Calculated properties

r2SCAN, quasi-harmonic to first order, at constant pressure, with the electrons' part, if any run on C15 HfCo2 in Fd-3m finished: r2SCAN isobaric heat capacity at 300 K = 72.0 J/(mol K)
DFT (r2SCAN) run on La2Pt3AuGa4 in P-4m2 finished: hull distance = 9 meV per atom, cohesion energy = 4.96 eV atom⁻¹, N(EF) = 0.60 per eV per atom, band-structure Sommerfeld coefficient γ_band = 14.0 mJ/(mol K²), density = 11.18 g/cc, DFT+SOC formation energy = -0.989 eV atom⁻¹
r2SCAN+U+rVV10 run on Ag2CoF5 in Pbam finished: hull distance = 21 meV per atom, N(EF) = 0.58 per eV per atom, band-structure Sommerfeld coefficient γ_band = 10.88 mJ/(mol K²), density = 6.37 g/cc
PBEsol+DMFT run on MgMoRuIr in F-43m finished: electronic specific heat coefficient Cel/T = 14.972 mJ/(mol K²)
DFT (r2SCAN) run on CrB-type calcium monosilicide (CaSi) finished: mean atomic volume Vat (T = 300 K) = 24.03 A^3/atom, density at 300 K = 2.35 g/cc, static bulk modulus = 56 GPa, bulk modulus K at T = 0 K = 55 GPa, bulk modulus K at T = 300 K = 54 GPa, Cp at 300 K = 46.8 J/(mol K); vs observed: volume = 24.22 Å³/atom (diffraction), density = 2.39 g/cm³, heat capacity = 46.42 J/(mol K) (orthorhombic, 298.15 K)
DFT (r2SCAN) run on IrAsS in Pca2_1 finished: lattice vibrational entropy at 50 K = 3.6 J/(mol K), lattice vibrational entropy at 100 K = 17.1 J/(mol K), lattice vibrational entropy at 200 K = 48.3 J/(mol K), lattice vibrational entropy at 298 K = 72.6 J/(mol K), lattice vibrational entropy at 600 K = 121.5 J/(mol K), lattice vibrational entropy at 1000 K = 159.0 J/(mol K)
DFT (r2SCAN) run on Fe2Co4AlSi in R-3m finished: hull distance = 0.0 meV per atom, cohesion energy = 4.99 eV atom⁻¹, N(EF) = 0.16 per eV per atom, band-structure Sommerfeld coefficient γ_band = 2.96 mJ/(mol K²), density = 7.50 g/cc
DFT (r2SCAN) run on VNiSb2 in Pnma finished: hull distance = 153 meV per atom, cohesion energy = 3.72 eV atom⁻¹, N(EF) = 0.43 per eV per atom, band-structure Sommerfeld coefficient γ_band = 4.08 mJ/(mol K²), density = 8.00 g/cc, DFT+SOC formation energy = -0.109 eV atom⁻¹
r2SCAN, harmonic run on CdAl2 in P-3m1 finished: band-edge frequency ratio f_upper/f_lower of the first phononic bandgap calculated with r2SCAN (1 if no gap exists) = 1, r2SCAN zero-point vibrational energy = 29.5 meV per atom, vibrational entropy S_vib at 298 K (r2SCAN) = 107.4 J/(mol K)
DFT-PBEsol run on CaLaS2 in P4/mmm finished: lowest ω_opt(Γ) (< 0 if imaginary) = 110.2 1/cm, orientation-averaged linear thermal expansion coefficient αL(300 K) = 11.21 ×10⁻⁶ K⁻¹, linear thermal expansion coefficient perpendicular to the c axis at 300 K = 11.33 ×10⁻⁶ K⁻¹, c-axis coefficient of thermal expansion (CTE) at 300 K = 10.97 ×10⁻⁶ K⁻¹, Grüneisen parameter at 300 K = 1.558, Cp(300 K) = 95.08 J/(mol K)
DFT (r2SCAN) run on TaSe4 in P4/mcc finished: hull distance = 46 meV per atom, cohesion energy = 4.17 eV atom⁻¹, N(EF) = 0.24 per eV per atom, band-structure Sommerfeld coefficient γ_band = 2.80 mJ/(mol K²), density = 7.20 g/cc, DFT+SOC formation energy = -0.549 eV atom⁻¹
r2SCAN+U run on NiSnF4 in P-1 finished: isochoric molar heat capacity at 50 K = 29.4 J/(mol K), isochoric molar heat capacity at 100 K = 70.2 J/(mol K), isochoric molar heat capacity at 200 K = 115.2 J/(mol K), isochoric molar heat capacity at 298 K = 131.4 J/(mol K), isochoric molar heat capacity at 600 K = 144.6 J/(mol K), isochoric molar heat capacity at 1000 K = 147.6 J/(mol K)
DFT (r2SCAN) run on Y6C2Te3Se in C2/m finished: hull distance = 0.0 meV per atom, cohesion energy = 5.47 eV atom⁻¹, N(EF) = 0.40 per eV per atom, band-structure Sommerfeld coefficient γ_band = 11.3 mJ/(mol K²), density = 5.91 g/cc, DFT+SOC formation energy = -1.356 eV atom⁻¹
r2SCAN+rVV10 run on BaCrC in P4/nmm finished: hull distance = 111 meV per atom, cohesion energy = 4.53 eV atom⁻¹, N(EF) = 0.44 per eV per atom, band-structure Sommerfeld coefficient γ_band = 3.09 mJ/(mol K²), density = 5.03 g/cc
a learned potential, harmonic, on a structure that the potential relaxed and DFT didn't run on La2Zr2O7 (lanthanum zirconium oxide) in Fd-3m finished: first phononic band gap edge ratio from a machine-learned interatomic potential (upper/lower, 1 when there is no gap) = 1.17, ZPE (MLIP) = 60.1 meV per atom, vibrational entropy at 298 K from a machine-learning potential = 234 J/(mol K)
DFT (r2SCAN) run on Sr2RuAgN in P4/mmm finished: hull distance = 38 meV per atom, cohesion energy = 3.93 eV atom⁻¹, N(EF) = 0.37 per eV per atom, band-structure Sommerfeld coefficient γ_band = 4.35 mJ/(mol K²), density = 5.93 g/cc
DFT (r2SCAN) run on CaCuP2O7 in P21/c finished: lattice vibrational entropy at 50 K = 10 J/(mol K), lattice vibrational entropy at 100 K = 43 J/(mol K), lattice vibrational entropy at 200 K = 118 J/(mol K), lattice vibrational entropy at 298 K = 182 J/(mol K), lattice vibrational entropy at 600 K = 330 J/(mol K), lattice vibrational entropy at 1000 K = 456 J/(mol K)
PBEsol+DMFT run on Ta2VGeSi5 in C2 finished: electronic specific heat coefficient Cel/T = 11.448 mJ/(mol K²)
r2SCAN+rVV10 run on BiSn4Te3 in I4/mmm finished: hull distance = 40 meV per atom, cohesion energy = 3.16 eV atom⁻¹, N(EF) = 0.42 per eV per atom, band-structure Sommerfeld coefficient γ_band = 7.92 mJ/(mol K²), density = 7.07 g/cc, DFT+SOC formation energy = -0.162 eV atom⁻¹
PBEsol+DMFT run on Sc2PdAu in P4/mmm finished: electronic specific heat coefficient Cel/T = 7.228 mJ/(mol K²)
r2SCAN+U run on La2Mo2O7 in I4_1/a finished: lattice vibrational entropy at 50 K = 16 J/(mol K), lattice vibrational entropy at 100 K = 59 J/(mol K), lattice vibrational entropy at 200 K = 154 J/(mol K), lattice vibrational entropy at 298 K = 234 J/(mol K), lattice vibrational entropy at 600 K = 404 J/(mol K), lattice vibrational entropy at 1000 K = 539 J/(mol K)
DFT (r2SCAN) run on GdY7O12 in I2_12_12_1 finished: lattice vibrational entropy at 50 K = 20 J/(mol K), lattice vibrational entropy at 100 K = 88 J/(mol K), lattice vibrational entropy at 200 K = 256 J/(mol K), lattice vibrational entropy at 298 K = 404 J/(mol K), lattice vibrational entropy at 600 K = 714 J/(mol K), lattice vibrational entropy at 1000 K = 960 J/(mol K)
r2SCAN+rVV10 run on Bi3GaS6 in Cmc2_1 finished: isochoric molar heat capacity at 50 K = 87 J/(mol K), isochoric molar heat capacity at 100 K = 158 J/(mol K), isochoric molar heat capacity at 200 K = 216 J/(mol K), isochoric molar heat capacity at 298 K = 233 J/(mol K), isochoric molar heat capacity at 600 K = 245 J/(mol K), isochoric molar heat capacity at 1000 K = 248 J/(mol K)
DFT (r2SCAN) run on Pa2ZnSi3 in P-6m2 finished: hull distance = 0.0 meV per atom, cohesion energy = 5.18 eV atom⁻¹, N(EF) = 1.00 per eV per atom, band-structure Sommerfeld coefficient γ_band = 14.10 mJ/(mol K²), density = 8.96 g/cc, DFT+SOC formation energy = -0.499 eV atom⁻¹